Simulation summary

LiPtH3 (Pm-3m, no. 221) | r²SCAN | cell volume per atom 8.7 Å³/atom
InMo3S3 (P63/m, no. 176) | r²SCAN | ρ 5.69 g/cm^3 | signed distance to the hull of all other phases (positive above) 27 meV/atom | cohesive energy per atom 4.63 eV/atom
beta-cristobalite SiO2 (I-42d), -4.5% biaxial strain in the (110) plane | PBEsol | cell volume per atom 13.9 Å³/atom [lab value: unstrained SiO2 (P3221): volume = 12.58 Å³/atom (298 K, diffraction)]
MgCN2 (R-3m, no. 166) | r2SCAN+rVV10 | bulk modulus K 109 GPa
PtCuAl2 (P4/mmm, no. 123) | PBE | cell volume per atom 14.1 Å³/atom
Nb (Im-3m) | LDA | cell volume per atom 17.1 Å³/atom [lab value: volume = 18.56 Å³/atom (diffraction)]
zircon-type LuVO4 (I41/amd) | PBEsol (remark: doubtful) | orientationally averaged effective hole mass (harmonic average) 6.748 m0
AlP2 (P6/mmm, no. 191) | AM05 | near-Fermi-level density of states (DOS, window half-width ≈ 0.2 eV) 0.396 states/eV per atom | average Fermi velocity 12.83 10⁵ m/s | Drude ħω_p (rms average over x, y and z) 11.71 eV | free-carrier plasma energy in the ab plane 12.54 eV | intraband plasma energy for polarisation parallel to the c axis 9.849 eV | (ρλ)_avg over directions 4.996 10⁻¹⁶ Ω m²
CaY2Te3 (Immm, no. 71), wavelength: 633, thickness: 200 | PBEsol | minimum plasma energy over polarizations 3.76 eV | intermediate-to-maximum principal plasma frequency ratio 1 | transparency bandwidth above the lowest plasmon energy 0.00 eV | R at 633 nm 14 % | localized surface plasmon resonance quality factor −ε_1/ε_2 at 633 nm 0.00 | L* 49
CaGa2 (P63/mmc, no. 194) | PBEsol | ΔH_f -0.55 eV/atom [lab value: formation enthalpy = -116 kJ/mol (at 298 K, by liquid-gallium solution calorimetry)]
MoSiC2 (P-4m2, no. 115) | r²SCAN | cell volume per atom 11.6 Å³/atom
Al2PSb (P-4m2, no. 115) | GW (G₀W₀@LDA) | computed lowest direct bandgap 1.026 eV
PtIn2 (Fm-3m, no. 225) | PBEsol | ΔH_f -0.48 eV/atom
RbCr2F6 (Imma) | r2SCAN+U | site magnetic moment (max.) 3.10 Bohr magnetons | magnetization 0.00 T | E(lowest non-FM order) − E(FM) -1 meV per magnetic atom
Si3NbN4 (Pm-3m, no. 221) | PET-OMat-S (machine-learned potential) | lowest zone-center optical phonon frequency (negative if imaginary) -372.9 cm⁻¹
SrZrN2 (P63/mmc) | r2SCAN+rVV10 | cell volume per atom 14.4 Å³/atom
Na2LiF3 (Immm, no. 71) | PW91 | electron effective mass 0.63 m0
K3Na2Mn5O10 (C2/m) | r2SCAN+U+rVV10 | cell volume per atom 11.9 Å³/atom
3C-SiC (F-43m), +1% uniaxial strain along [110] | PBE+D3 (remark: doubtful) | computed lowest direct bandgap 4.470 eV [lab value: unstrained SiC (3C, F-43m): smallest direct gap = 6.0 eV (298 K)]
hcp La (P63/mmc, no. 194) | PBEsol (remark: doubtful) | average linear thermal expansion coefficient at 300 K -7.363 ppm/K | thermodynamic Grüneisen parameter γ_th at 300 K -0.471 [lab value: La (α, hexagonal, P63/mmc): linear thermal expansion coefficient = 5 10⁻⁶/K]
In3BP2As2 (R3m, no. 160) | PET-OMAD-S (machine-learned potential) | bulk modulus K 68 GPa
LiF (Fm-3m, no. 225) | PBE+D3 | cell volume per atom 8.1 Å³/atom [lab value: volume = 8.17 Å³/atom (diffraction)]
PtSnTe (Pca21) | r2SCAN+rVV10 | computed energy gap 0.06 eV
Ca2Rh3As (R-3m, no. 166) | PBEsol with the coupling to phonons | electronic specific heat coefficient γ 10.57 mJ/(mol K²)